DFT results

We ran r2SCAN on Cr3 Cu2 S8 Ta1 (Pm) and found that its total magnetic moment per atom is 0.00 μB per atom.
When Ag4 Au8 Ca1 (I4/mmm) is calculated with r2SCAN, the nearest-neighbour bond length d(Ag–Au) is 2.75 Å and the nearest-neighbour bond length d(Ca–Au) is 3.24 Å.
We ran HSE06 on a neutral C monovacancy (site 8 of 8) in C8 Hf5 Zr3 (P3m1) (48-atom cell, chemical potentials of the pure elements) (remark: doubtful: it includes the strain energy of another functional's geometry) and found that its defect formation enthalpy ΔH_f is 0.81 eV.
We ran r2SCAN on Ga2 Ir2 Mg1 Y1 (P-3m1) (biaxial ε_∥ = +2%, (0001) plane) and found that its strain perpendicular to the (0001) plane is -2.101 %.
When InTe (C2/m) is calculated with r²SCAN+rVV10, the pressure coefficient of the band gap dE_g/dP is 7.5 meV/GPa, the calculated hydrostatic deformation potential of the gap (dE_g/dlnV) is -0.11 eV, the calculated dE_g^dir/d ln V is 2.65 eV and the K is 15.1 GPa. Experiment gives InTe (I4/mcm) a bulk modulus of 28.7 GPa (high-pressure diffraction).
When Bi3 Ca3 La1 (P213) is calculated with r²SCAN+rVV10, the calculated electronic band gap is 0.93 eV.
We ran PET-MAD-S 1.6+D3(BJ) (machine-learned potential) on the (11-20) surface plane of As3 Ga3 In1 P1 (R3m) (8.1 Å slab) and found that its E_surf is 0.75 J/m².
We ran r²SCAN with HSE06's shift on Ge0.69Nb0.26Ti0.05O2.13 glass (remark: a learned potential made the glass) and found that its calculated optical band gap (Tauc) is 4.633 eV and its refractive index at a wavelength of 633 nm is 1.825.
When Ge4 In1 La4 Ni2 (C2/m) is calculated with r2SCAN, the magnitude of the In quadrupole coupling constant is 207 MHz and the highest ν_NQR(In) is 33.6 MHz.
We ran r2SCAN on Nb2Sn3Se10 (C2/m) (on the lattice of Nb2Sn3S10) and found that its density of states within about 0.4 eV of the Fermi energy is 0.305 states/eV per atom.
When Bi3 Ca1 (Cmcm) is calculated with r²SCAN+rVV10, the Ca 3d projected DOS at the Fermi level (states/eV per Ca atom) is 0.32, the Bi 6s projected DOS at the Fermi level (states/eV per Bi atom) is 0.042 and the Bi 6p projected DOS at the Fermi level (states/eV per Bi atom) is 0.56.
We ran r2SCAN on Au2 Ba1 F8 (I-4) and found that its hole effective mass in the ab plane is 37 m_e and its hole effective mass along c is 40 m_e.
We ran r2SCAN on Au4 In3 Sn1 (I4/mmm) and found that its position of the reflectivity dip is 740 nm and its reflectivity at the dip wavelength is 79 %.
When Co3 Pt1 (I4/mmm) is calculated with r2SCAN, the R(450 nm) is 62 %, the R(550 nm) is 62 %, the R(633 nm) is 65 % and the R(650 nm) is 66 %.
When Ce1 Hg1 Te3 Tl1 (Cmcm) is calculated with r²SCAN+rVV10, the nearest-neighbour bond length d(Hg–Te) is 2.81 Å, the nearest-neighbour bond length d(Ce–Te) is 3.21 Å and the nearest-neighbour bond length d(Tl–Te) is 3.48 Å.
We ran r²SCAN+rVV10 on Sn0.05Ge0.36Te0.59 glass (remark: a learned potential made the glass; this method failed its lab check; its conductivities tend to be low) and found that its thermal conductivity (Allen-Feldman, 300 K) is 0.158 W/m-K and its thermal diffusivity κ/(ρc) at 300 K is 0.127 mm²/s.
When C20H20N2O6 (P-1) is calculated with r²SCAN+rVV10, the electron occupation of the 2p subshell per carbon atom is 2.6, the carbon 2p band centre (filled states only, valence band top at zero) is -5.71 eV, the electron occupation of the 1s subshell per hydrogen atom is 0.7, the hydrogen 1s band centre (filled states only, valence band top at zero) is -6.48 eV, the electron occupation of the 2p subshell per oxygen atom is 4.5 and the oxygen 2p band centre (filled states only, valence band top at zero) is -4.71 eV.
We ran HSE06 with r²SCAN's spin-orbit shift on the 2D heterostructure BiTeI/WSi2N4 and found that its calculated energy gap of WSi2N4 is 2.73 eV and its calculated energy gap of BiTeI is 1.17 eV.
We ran r2SCAN on the (11-20) surface plane of Ga1 Ni2 (P63/mmc) (nonmagnetic calculation) and found that its E_surf is 1.82 J/m².
When B2 Cu2 S1 Se3 (C2) is calculated with TASK, the calculated electronic band gap is 2.06 eV.
When As1 Ga3 In1 Sb3 (Pm) is calculated with r2SCAN (remark: doubtful: the gap is so narrow that the bands may be inverted), the directionally averaged hole effective mass (harmonic mean) is 0.062 m_e.
We ran r²SCAN+rVV10 on Li2 Rb2 Se4 U1 (C2/m) and found that its ΔH_f is -1.55 eV atom⁻¹.
When Fr1 K2 Po4 Ta1 (I-42m) is calculated with HSE06, the calculated electronic band gap is 1.58 eV.
We ran HSE06+SOC on electrons in K2NaGaP2 (Ibam) and found that its thermoelectric power (TEP) at 900 K with doping of 1e+18 per cubic centimetre is -717 μV K⁻¹, its thermoelectric power (TEP) at 900 K with doping of 1e+19 per cubic centimetre is -519 μV K⁻¹, its thermoelectric power (TEP) at 900 K with doping of 1e+20 per cubic centimetre is -325 μV K⁻¹ and its thermoelectric power (TEP) at 900 K with doping of 1e+21 per cubic centimetre is -151 μV K⁻¹.